Laboratory data

Fe2Mo4O7 (Imma, Z = 4, diffraction) by measurement -> cell volume V 588.1 Å³
Mg2Th (C36, P63/mmc, Z = 8, phase stable below 700 C) by measurement -> cell volume V 633.8 Å³